Within r2SCAN+rVV10, CrTeSe4 (space group P2/c) is found to have an energy barrier for interlayer sliding of 2.67 meV Å⁻² and an energy barrier for interlayer sliding at the more resistant gap if two exist of 2.67 meV Å⁻². Within r²SCAN, CoAuSb$_2$ (cobalt gold antimonide) (space group P$\bar{3}$m1, no. 164) is found to have a V/N of 19.9 Å³/atom. Within r²SCAN, Nb2CoRh (space group P4/mmm) is found to have a resistivity–mean free path product along the worst axis of 13.9 ×10⁻¹⁶ Ω m². Within r²SCAN, Au$_5$Sn intermetallic (space group Cmmm, no. 65) is found to have an average atomic basin volume of gold from Bader analysis of 18.8 Å³ and an average atomic basin volume of tin from Bader analysis of 16.9 Å³. Ni$_2$PTe$_2$ (space group P6$_3$/mmc, no. 194) was studied in r2SCAN+rVV10, where its resistivity–mean free path product along the worst axis equals 139 ×10⁻¹⁶ Ω m². Sr$_3$Au$_4$Cu$_2$ intermetallic (space group C2/m, no. 12) was studied in PET-OMat-S (machine-learned potential), where its V/N equals 25.0 Å³/atom. Lu on Hf's site next to Si on Hf's site in monoclinic HfO2 (space group P21/c) was studied in PBE0 (remark: some electrons of Lu_Hf–Si_Hf(-2) may be the host's own), where its (-/2-) double acceptor level above the valence band equals 5.39 eV. LiAgS (lithium silver sulfide) (space group Cmme, no. 67) was studied in r2SCAN + spin-orbit coupling, where its energy separation of the spin-split valence bands equals 0.00 meV, its valence-band spin-splitting strength α$_v$ equals 0.00 eV Å, its energy separation of the spin-split conduction bands equals 0.00 meV and its linear spin-splitting coefficient of the conduction band equals 0.00 eV Å. Al migration by the interstitial mechanism in GaP (space group F-43m) (zinc-blende, charge +3) was studied in HSE, where its 3D migration barrier equals 1.21 eV. In the lab, NaInTe2 (I4/mcm) shows a volume of 31.53 Å³/atom (diffraction). NaInTe$_2$ (sodium indium telluride) (space group I4/mcm, no. 140) was studied in r2SCAN+rVV10, where its V/N equals 30.8 Å³/atom. Within r²SCAN, Rh$_4$Ir$_2$Pd intermetallic (space group R$\bar{3}$m, no. 166) is found to have a plasma energy ħω_p of 7.66 eV, an rms band velocity at the Fermi level of 5.05 ×10⁵ m/s, a ρλ of 4.68 ×10⁻¹⁶ Ω m², a lowest Drude plasma frequency of 6.12 eV, a Drude plasma energy (maximum over directions) of 8.32 eV and a product of bulk resistivity and mean free path (ρ$_{0λ}$) along the optimal axis of 4.00 ×10⁻¹⁶ Ω m². Within r2SCAN+rVV10 and r2SCAN, CaYAgTe2Se (space group Cmcm) is found to have an electron–LO-phonon coupling constant α$_e$ of 1.34, an electron-polaron binding energy E$_b$ of 32 meV, a conduction-band polaron mass of 0.83 m_0, a valence-band Fröhlich constant of 1.12, a binding energy E$_{pol}$ of a hole polaron of 26 meV and a polaron effective mass m$_p$* (holes) of 0.58 m_0. Bi$_2$MoO$_{10}$Te$_2$ (space group C2/c, no. 15) was studied in r2SCAN+rVV10, where its average atomic basin volume of bismuth from Bader analysis equals 17.6 Å³, its average atomic basin volume of molybdenum from Bader analysis equals 8.9 Å³, its average atomic basin volume of tellurium from Bader analysis equals 17.1 Å³ and its average atomic basin volume of oxygen from Bader analysis equals 13.6 Å³. Within r²SCAN, Bi$_2$Ge$_3$O$_9$ (space group P6$_3$/m, no. 176) is found to have a highest polar LO phonon frequency of 909 cm^-1. Within r²SCAN, Sr$_2$TmTaO$_6$ (strontium thulium tantalum oxide) (space group P2$_1$/c, no. 14) (remark: 4f levels left out) is found to have a computed energy band gap of 4.45 eV. Within HSE, La$_2$CuTiSe$_5$ (lanthanum copper titanium selenide) (space group Cmc2$_1$, no. 36) is found to have a computed min. direct gap of 1.37 eV. Within PET-OMat-S (machine-learned potential), MoMn$_2$Al intermetallic (space group Fm$\bar{3}$m, no. 225) is found to have a minimum optical phonon frequency ω$_{min}$ at the Γ point (imaginary modes negative) of 180.8 cm^-1. AsTe (space group Fm$\bar{3}$m, no. 225) was studied in PBEsol + spin-orbit coupling, where its superconducting energy gap equals 1.1 meV, its relative spread of the superconducting gap equals 33 %, its London length λ$_L$ equals 25 nm, its coherence length equals 150 nm, its phonon-enhanced Sommerfeld coefficient equals 4.5 mJ/(K² mol of formula units) and its electronic density of states N(E$_F$) for both spin directions equals 0.50 per eV per atom. PtLi$_2$PoO$_6$ (space group Pnn2, no. 34) was studied in r²SCAN, where its mean net atomic charge of Li from Bader analysis equals 0.91 e, its mean net atomic charge of Pt from Bader analysis equals 1.74 e, its mean net atomic charge of Po from Bader analysis equals 2.84 e and its mean net atomic charge of O from Bader analysis equals -1.07 e. Within r²SCAN, PtSe (platinum selenide) (space group P4$_2$/mmc, no. 131) is found to have an E$_{form}$ of -0.38 eV/atom. A 2D sheet of TiBr$_2$ (titanium bromide) was studied in TASK, where its electron affinity equals 3.89 eV. The (11$\bar{2}$4) surface of NaBeAs (sodium beryllium arsenide) (space group P6$_3$/mmc, no. 194) (NaBeAs termination above NaBeAs, from the bulk band edges) was studied in HSE, where its surface electron affinity equals 2.76 eV. Within r2SCAN+rVV10, Hf$_2$GaSb (hafnium gallium antimonide) (space group P2$_1$, no. 4) is found to have a net magnetic moment μ of 0.00 μB/atom. CaThCl6 (space group R-3) was studied in r2SCAN + spin-orbit coupling, where its energy separation of the spin-split valence bands equals 0.00 meV, its valence-band spin-splitting strength α$_v$ equals 0.00 eV Å, its energy separation of the spin-split conduction bands equals 0.00 meV and its linear spin-splitting coefficient of the conduction band equals 0.00 eV Å. Substitutional Hf on the Al site in alpha-Al$_2$O$_3$ was studied in HSE (remark: further charges may be stable), where its (+/0) donor level above the valence band equals 6.80 eV, its (+/0) donor level below the conduction band equals 1.29 eV, its (0/-) acceptor level above the valence band equals 7.44 eV, its (0/-) acceptor level below the conduction band equals 0.65 eV, its (-/3-) transition level above the valence band equals 7.96 eV and its (-/3-) transition level below the conduction band equals 0.14 eV. Co$_2$PtNi$_3$ intermetallic (space group Amm2, no. 38) was studied in TM, where its computed energy band gap equals 0.00 eV. Within r²SCAN, LaMgCuAg intermetallic (space group F$\bar{4}$3m, no. 216) is found to have an electronic density of states at the Fermi level N(E$_F$) of 1.07 per eV per atom. Mn$_2$S$_3$O$_{12}$ (space group P2$_1$/c, no. 14) was studied in HSE, where its computed energy band gap equals 2.77 eV. Within r2SCAN+U, CaLa$_2$VO$_6$ (calcium lanthanum vanadium oxide) (space group P2$_1$/c, no. 14) is found to have a ΔE$_{hull}$ of 25 meV atom⁻¹ and a ρ of 5.76 g/cc. Hole carriers in RbZn$_2$BO$_3$Cl$_2$ (space group R32, no. 155) was studied in HSE06 + spin-orbit coupling, where its maximum S²σ/τ at 300 K equals 12 ×10¹⁰ W/(m K² s), its maximum S²σ/τ at 600 K equals 19 ×10¹⁰ W/(m K² s) and its maximum S²σ/τ at 900 K equals 21 ×10¹⁰ W/(m K² s). YIr2Al3 (space group P6/mmm) was studied in r²SCAN, where its bare conduction-electron plasma energy E$_p$ equals 4.88 eV, its lowest principal unscreened plasma frequency equals 3.34 eV, its lowest bulk plasmon energy equals 17.39 eV, its −Re(ε)/Im(ε) at a wavelength of 633 nm equals 0.21, its opaque-surface solar absorptance α$_{sol}$ equals 43 % and its visible light transmittance of a 10 nm film equals 44 %. Within r2SCAN with HSE06 band edges, K$_4$B$_{10}$O$_{19}$H$_4$ (space group C2/c, no. 15) (remark: only lower bounds) is found to have a p-type pinning energy E$_{pin}$(p) − E$_{VBM}$ of 1.34 eV and a depth of the n-type pinning level below E$_C$ of 2.51 eV.